Within DFT-r2SCAN, magnesium cobalt sulfide (R-3m) is found to have an E_form of -0.62 eV per atom.
cuprous chromite (C2/m) (under biaxial strain of +1% in the (001) plane) was studied in DFT-r2SCAN, where its directional harmonic mean hole mass ⟨1/m_h*⟩⁻¹ equals 1.587 m_0 and its maximum atom-resolved spin moment equals 2.822 μB. In experiments on unstrained CuCrO2 (R-3m), the ordered moment is 2.8 μB (single crystal, for Cr, 5 K, neutron diffraction).
CaZnPCl (P6_3mc) was studied in r2SCAN+rVV10, where its volume per atom equals 22.2 Å^3/atom.
CuMo2Br3Cl4 (P2_1/m) was studied in DFT-r2SCAN, where its crystallographic density D_x equals 3.69 g/cm3, its energy above the convex hull of competing phases equals 34 meV atom⁻¹ and its cohesive energy equals 3.33 eV per atom.